First-principles data

LiBeP (space group P63/mmc) was studied in r²SCAN, where its V/N equals 14 A^3/atom. When LiBeP (P4/nmm) is measured, the volume is 13.15 Å³/atom (diffraction). Within SCAN, WMoRu2 (space group P4/mmm) is found to have a V/N of 14 A^3/atom. epsilon-tricobalt nitride was studied in HISS (remark: doubtful: the cell isn't fully relaxed), where its V/N equals 11 A^3/atom. Ac4AsSe2S (space group P2/m) was studied in r2SCAN+rVV10, where its V/N equals 31 A^3/atom. Within r2SCAN+rVV10, Ga₂SbAs₃ (space group Cmc2₁) is found to have a V/N of 25 A^3/atom. FePd6Pt (space group P4/mmm) was studied in PET-OMat-S (machine-learned potential), where its V/N equals 15 A^3/atom. Within r²SCAN, RuRh4Ga5 (space group P4/mmm) is found to have a V/N of 14 A^3/atom. Within PET-OMat-S (machine-learned potential), V₃Cr₃Ge₂ (space group R32) (under biaxial strain of +0.8% in the (0001) plane) is found to have a V/N of 13 A^3/atom. Within r2SCAN+U, BaSr₃Mn₄O₁₂ (space group Im3̄m) is found to have a V/N of 11 A^3/atom. BaCdIn₃ (space group I4̄m2) was studied in HSE, where its V/N equals 30 A^3/atom. Ti₂Ir₂SiGe (space group P2₁/m) (at 8 GPa) was studied in GGA-PBEsol, where its V/N equals 14 A^3/atom. HgC2NH2I2 (space group P-1) was studied in r2SCAN+rVV10, where its V/N equals 21 A^3/atom. As measured, it has a volume of 22.31 Å³/atom (293 K, diffraction). Within r²SCAN, CsRbSb2STe3 (space group P1) is found to have a V/N of 43 A^3/atom. Sn₂TaSe₄Te₂ (space group C2/m) was studied in rVV10, where its V/N equals 28 A^3/atom. Pb₃Sn₂CdTe₆ (space group C2/m) was studied in SG4, where its V/N equals 31 A^3/atom. Within LDA, InGa₃As₂Sb₂ (space group R3m) is found to have a V/N of 26 A^3/atom.